HSE06 hybrid DFT run on palladium oxide PdO₂ [R3̄m] finished: computed least direct gap = 3.29 eV, computed band gap with spin-orbit coupling = 2.90 eV
HSE06 hybrid DFT run on CsAu intermetallic [Cmcm] finished: computed least direct gap = 0.43 eV, computed band gap with spin-orbit coupling = 0.35 eV, computed least direct gap with spin-orbit coupling = 0.47 eV [expt.: CsAu (Pm-3m): optical gap = 2.6 eV (optical absorption)]
HSE06 hybrid DFT run on O₁₁Se₃V₂ [P2₁/c] finished: computed least direct gap = 3.35 eV, computed band gap with spin-orbit coupling = 3.33 eV
HSE06 hybrid DFT run on BrPoRh [C2/m] finished: computed least direct gap = 1.42 eV, computed band gap with spin-orbit coupling = 1.00 eV, computed least direct gap with spin-orbit coupling = 1.27 eV
HSE06 hybrid DFT run on gadolinium gold telluride GdAuTe₂ [P4̄2₁m] finished: computed least direct gap = 0.87 eV, computed band gap with spin-orbit coupling = 0.71 eV
HSE06 hybrid DFT run on Bi₂EuIO₄ [P4/mmm] finished: computed least direct gap = 2.13 eV
r2SCAN+U run on H₃O₆V₂ [P1̄] finished: computed least direct gap = 0.37 eV
r2SCAN meta-GGA run on strontium aluminum oxide SrAl₂O₄ [Pnma] finished: computed least direct gap = 5.18 eV [expt.: SrAl2O4 (P21): optical gap = 6.5 eV (onset of fundamental absorption in VUV spectra)]
HSE06 hybrid DFT run on AlGaLi₂Pt₂Ti₂ [P4̄m2] finished: computed least direct gap = 1.91 eV, computed band gap with spin-orbit coupling = 1.64 eV, computed least direct gap with spin-orbit coupling = 1.83 eV
HSE06 hybrid DFT run on C₈H₁₀CoN₄O₆S₂ [P1̄] finished: computed least direct gap = 3.79 eV
r2SCAN+U+rVV10 run on B₂GeNi₂O₆ [R3̄] finished: computed least direct gap = 3.00 eV
r2SCAN+U+rVV10 run on potassium mercury iron chloride KHg₂FeCl₈ [P1̄] finished: computed least direct gap = 2.16 eV, computed band gap with spin-orbit coupling = 2.10 eV